AFQMC on the volume (with the RPA's size correction) run on NaGaSi2O6 (C2/c) finished: bulk modulus from auxiliary-field quantum Monte Carlo = 123.2 GPa, volume from auxiliary-field quantum Monte Carlo = 10.47 Å³ per atom, AFQMC volume correction = 0.2 %; vs experiment: bulk modulus = 122 GPa (clinopyroxene, 300 K), volume = 10.44 Å³/atom (296 K, diffraction)
AFQMC on the volume (with the RPA's size correction) run on Mg2WO5 (Cmcm) finished: bulk modulus from auxiliary-field quantum Monte Carlo = 127.5 GPa, volume from auxiliary-field quantum Monte Carlo = 11.91 Å³ per atom, AFQMC volume correction = -0.5 %